Crystal, Space group, System, lab value, Theory, Atomic volume [Å^3/atom]
spinel Al₂MgSe₄, -, -, -, DFT (PBEsol), 22.1
KLuS2, R-3m, -, "volume = 24.61 Å³/atom (301 K, diffraction)", PET-OMAD-S (machine-learned potential), 24.1
MgGeAs2, R-3m, -, -, r2SCAN meta-GGA, 19.9
orthorhombic Nb₂SrSe₄, Pmn2₁, -, -, r2SCAN+rVV10, 23.7
orthorhombic NiSiAs, Pbca, -, -, r2SCAN meta-GGA, 14.6
tetragonal LaCa₃SbTe₃, P4/nmm, -, -, r2SCAN meta-GGA, 33.4
zinc-blende GaAs, F4̄3m, -, volume = 22.59 Å³/atom (diffraction), LAK, 23.9
rhombohedral Sn₄NiCo₃, R3, -, -, PET-OMat-S (machine-learned potential), 15.9
tetragonal InZn₂AgTe₄, I4̄, -, -, r2SCAN+rVV10, 30.6
Sc4InN5, Immm, +0.8% biaxial strain in the (010) plane, -, DFT-LDA, 11.4
trigonal ThMgN₂, P3m1, -, -, r2SCAN meta-GGA, 16.2
tetragonal ZnIr₅Mg₂B₂, P4/mbm, -, -, r2SCAN meta-GGA, 12.9
A15 V3Sn, Pm-3n, -, volume = 14.99 Å³/atom (diffraction), r2SCAN meta-GGA, 15.0
tetragonal TiTaC₂, P4̄m2, -, -, DFT (PBE), 13.7
orthorhombic U₂KCsSi₄O₁₄, Amm2, -, -, r2SCAN meta-GGA, 16.7
rhombohedral Pt₄Ir₅B, R3m, -, -, r2SCAN meta-GGA, 13.9
tetragonal Rh₂CaGe₂, I4/mmm, -, -, DFT-LDA, 17.1
tetragonal ZnCN₂, I4̄2d, -, "volume = 13.16 Å³/atom (293 K, diffraction)", r2SCAN meta-GGA, 13.1
trigonal ZnCdTe₂, P3m1, -, -, DFT (PBEsol), 31.0
tetragonal Be₃ZnTe₄, P4̄m2, -, -, r2SCAN meta-GGA, 24.1
LaYAl2O6, P3m1, -, -, MACE-MPA-0 (machine-learned potential), 12.0
zinc-blende GaP, F4̄3m, -, volume = 20.24 Å³/atom (diffraction), DFT (PBE), 20.9
face-centered cubic Li, -, +3.6% biaxial strain parallel to (110), unstrained Li (Fm-3m): volume = 21.35 Å³/atom (diffraction), r2SCAN meta-GGA, 21.9
hcp Ru, -, pressure: 3 GPa, Ru (P63/mmc) at ambient pressure: volume = 13.57 Å³/atom (diffraction), SCAN, 13.3